r²SCAN predicts that CeCo12B6 (R-3m) has a distance to the convex hull of 0.0 meV atom⁻¹, a cohesive energy E_c of 5.40 eV/atom, an electronic DOS g(E_F) of 0.47 per eV per atom, a band value of the electronic specific heat coefficient of 21.1 mJ/(mol K²) and a calculated density of 8.11 g cm⁻³. In experiments on it, the Sommerfeld coefficient is 115 mJ/(mol K²) (specific heat).
r2SCAN+U+rVV10 gives NaPb2MnCl8 (P2/m) a distance to the convex hull of 68 meV atom⁻¹, an electronic DOS g(E_F) of 0.20 per eV per atom, a band value of the electronic specific heat coefficient of 5.6 mJ/(mol K²), a calculated density of 3.96 g cm⁻³ and a ΔE_f with SOC of -1.343 eV/atom.
r²SCAN predicts that YRu2Zn20 (Fd-3m) has a distance to the convex hull of 8 meV atom⁻¹, a cohesive energy E_c of 2.21 eV/atom, an electronic DOS g(E_F) of 0.30 per eV per atom, a band value of the electronic specific heat coefficient of 16.3 mJ/(mol K²) and a calculated density of 7.64 g cm⁻³. Experimentally, it has a Sommerfeld coefficient of 34 mJ/(mol K²) (at a low temperature, by heat capacity, on a single crystal).
r²SCAN predicts that LaIrIn (P-62m) has a distance to the convex hull of 0.0 meV atom⁻¹, a cohesive energy E_c of 5.26 eV/atom, an electronic DOS g(E_F) of 0.85 per eV per atom, a band value of the electronic specific heat coefficient of 5.97 mJ/(mol K²), a calculated density of 10.61 g cm⁻³ and a ΔE_f with SOC of -0.756 eV/atom.
r²SCAN predicts that Sc3PS2 (P-3m1) has a distance to the convex hull of 14 meV atom⁻¹, a cohesive energy E_c of 5.57 eV/atom, an electronic DOS g(E_F) of 0.44 per eV per atom, a band value of the electronic specific heat coefficient of 6.24 mJ/(mol K²) and a calculated density of 3.52 g cm⁻³.
r²SCAN predicts that FeZr4S8 (C2/m) has a distance to the convex hull of 27 meV atom⁻¹, a cohesive energy E_c of 5.56 eV/atom, an electronic DOS g(E_F) of 0.34 per eV per atom, a band value of the electronic specific heat coefficient of 10.5 mJ/(mol K²) and a calculated density of 4.17 g cm⁻³.
r²SCAN predicts that HfZnGa (Imma) has a distance to the convex hull of 50 meV atom⁻¹, a cohesive energy E_c of 3.97 eV/atom, an electronic DOS g(E_F) of 0.48 per eV per atom, a band value of the electronic specific heat coefficient of 3.39 mJ/(mol K²), a calculated density of 10.67 g cm⁻³ and a ΔE_f with SOC of -0.407 eV/atom.
r²SCAN predicts that Ag4Au2Sn (C2/m) has a distance to the convex hull of 78 meV atom⁻¹, a cohesive energy E_c of 3.08 eV/atom, an electronic DOS g(E_F) of 0.21 per eV per atom, a band value of the electronic specific heat coefficient of 3.50 mJ/(mol K²), a calculated density of 11.99 g cm⁻³ and a ΔE_f with SOC of 0.010 eV/atom.